Simulation summary

| formula | space group | functional | result | experimental value |
|---|---|---|---|---|
| SrBi2B4O10 | P-1 | GW (G₀W₀@r2SCAN) | calculated smallest direct gap 5.81 eV; quasiparticle renormalization factor Z at the VBM 0.79; Z factor at the conduction band edge 0.83; calculated band gap including spin-orbit coupling 5.19 eV; calculated minimum direct band gap with spin-orbit coupling 5.23 eV | - |
| monoclinic IrPtBi4 | P2/m, no. 10 | r2SCAN+rVV10 | ω_p 6.61 eV; rms band velocity at the Fermi level 8.71 ×10⁵ m/s; resistivity–mean free path product (ρλ) 10.4 ×10⁻¹⁶ Ω m²; lowest Drude plasma frequency 5.90 eV; maximum plasma frequency 7.17 eV; ρλ product along the best axis 9.02 ×10⁻¹⁶ Ω m² | - |
| tetragonal Sr2Ni4ZnGe3 | P-4m2, no. 115 | r2SCAN meta-GGA | ε″ (interband, 0.5 eV) 75; ε″ (interband, 0.75 eV) 45; ε″ (interband, 1 eV) 26; ε″ (interband, 1.25 eV) 21; ε″ (interband, 1.5 eV) 17; ε″ (interband, 2 eV) 13 | - |
| rhombohedral CsReF6 | R-3, no. 148 | r2SCAN meta-GGA | m_e* (DOS) 15 m_0; conduction-band effective DOS at 300 K 1.5e+21 per cm³; separation between the lowest conduction band and the next one of the same spin 4.48 eV; absolute energy difference between the majority- and minority-spin conduction band edges 0.81 eV; valence-band hole effective mass 44 m_0; m_dh* 25 m_0 | - |
| cubic SrBi3 | Pm-3m, no. 221 | r2SCAN meta-GGA | electron-phonon coupling strength 1.38; proportion of the total e-ph coupling strength λ carried by the three lowest-lying branches 59 %; SC transition temperature (Tc) 4.8 K; anisotropic superconducting transition temperature 4.9 K; McMillan T_c 4.6 K; Tc (Allen-Dynes) 5.1 K | superconducting temperature = 5.62 K (L1_2) |
| monoclinic LiTlHgS2 | C2/m, no. 12 | r2SCAN+rVV10 shifted to the HSE06 gap | calculated onset–gap separation (E_onset − E_gap) 0.52 eV; direct absorption onset at α = 10 μm⁻¹ 2.64 eV; direct absorption coefficient at 589 nm 0.00 per μm; η_max of an ideal 0.5 μm thick solar cell (direct transitions only) 13.1 % | - |
| trigonal BaIrAlO6 | P-31m, no. 162 | r2SCAN meta-GGA | volume 14.3 Å³ per atom | - |
| MnPdTe4 | C2/m | r2SCAN+rVV10 | E_exf 29.5 meV/Å²; exfoliation energy 137 meV atom⁻¹; Fermi-level DOS of the isolated layer 0.38 per eV per atom; monolayer WF 4.71 eV; layer thickness d (between outermost atomic centres) 3.00 Å | - |
| orthorhombic palladium disulfide | Pbca, no. 61 | optB86b-vdW | lattice parameter a 5.499 Å; lattice parameter b 5.581 Å; unit-cell parameter c 7.467 Å | a = 5.46, b = 5.541, c = 7.531 Å (powder, on the paper's own axes) |
| tetragonal YRu2SiP | I4mm, no. 107 | r2SCAN meta-GGA | min. optical phonon freq. at Γ (imag. as negative) 141.1 1/cm | - |
| monoclinic ordered AlP0.4As0.6 | C2, no. 5 | r2SCAN meta-GGA | density 3.196 g cm⁻³; average nearest-neighbor distance ⟨d_NN⟩ 2.401 Å; lattice parameter a 12.51 Å; lattice parameter b 5.597 Å; unit-cell parameter c 8.847 Å; lattice parameter β (conventional cell) 135.0 deg | - |
| orthorhombic Li4SrCu2 | Cmmm, no. 65 | r2SCAN meta-GGA | enthalpy of formation 0.01 eV/atom | - |